First-principles data

Ba$_{3}$CCsF$_{4}$N$_{5}$ (P$\bar{4}$2m) / G0W0@r²SCAN / theoretical band gap by G0W0: 5.48 eV
AsSe$_{2}$ (C2) / G0W0@r²SCAN / theoretical band gap by G0W0: 1.22 eV
Sr2WO5 (Pnma) / G0W0@r²SCAN / theoretical band gap by G0W0: 4.92 eV; vs observed: Sr2WO5 (Pna21): band gap 4.0 eV (powder, UV-vis diffuse reflectance)
CaMg$_{2}$Sb$_{2}$ (P$\bar{3}$m1) / G0W0@r²SCAN / theoretical band gap by G0W0: 1.85 eV
monoclinic indium niobate / G0W0 for the filled bands (from r²SCAN, with r²SCAN's spin-orbit coupling) / theoretical band gap by G0W0: 5.13 eV / width of the top group of valence bands by G0W0: 5.85 eV / theoretical excess of G0W0's gap over the width of the top valence bands: -0.72 eV
BiSb3S6 (R3m) / G0W0@r²SCAN / theoretical band gap by G0W0: 0.87 eV